Calculated properties

HISS predicts that K2NiBr5 (I4mm) has a theoretical E_gap (HOMO-LUMO) of 0.861 eV and a maximum site-projected spin moment of 1.289 Bohr magnetons.
r2SCAN+U+rVV10 gives HfV2O5 (Cmcm) a mass density of 6.14 g/cm3 and a decomposition energy (negative if stable) of 61 meV atom⁻¹.
r2SCAN+U predicts that V2MoSiO6 (P1) (temp. 600 K) has a cubic force at classical thermal amplitudes (% of harmonic) of 20, a four-phonon percentage of the total scattering rate of heat-carrying phonons of 4 and a percentage of κ_lat carried by phonon coherences of 9.
DFT (r2SCAN) predicts that La3Ru2Zn4 (C2/m) has a lattice constant a of 11.70 Å, a unit cell dimension b of 4.110 Å, a c lattice constant of 8.845 Å, a mass density of 7.351 g/cm3, a mean distance to the closest neighbouring atom of 2.686 Å and a cell angle beta (conventional cell) of 110.8 degrees.
DFT (r2SCAN) predicts that Sc3Pd5Zn (P6_3/mcm) has a magnitude of CQ(Zn) of 0.971 MHz and a Zn NQR frequency ν_NQR (highest line) of 0.291 MHz.
DFT (r2SCAN) predicts that melilite-type Ba2CuGe2O7 (remark: without LO-TO splitting) has an ω_max(Γ) of 821 cm-1. In the lab, it shows a highest zone-centre phonon of 838 cm⁻¹ (single crystal, 300 K, polarized infrared reflectivity).
hybrid DFT (HSE06) predicts that Pt_Zr in polar orthorhombic ZrO2 has an emission FWHM at 300 K for hole capture in charge state -1 of 0.76 eV.
DFT (r2SCAN) gives LiRh3 (Imm2) a C11 of 398 GPa, a C12 of 109 GPa, a C13 of 135 GPa, a C22 of 349 GPa, a C23 of 121 GPa and a C33 of 326 GPa.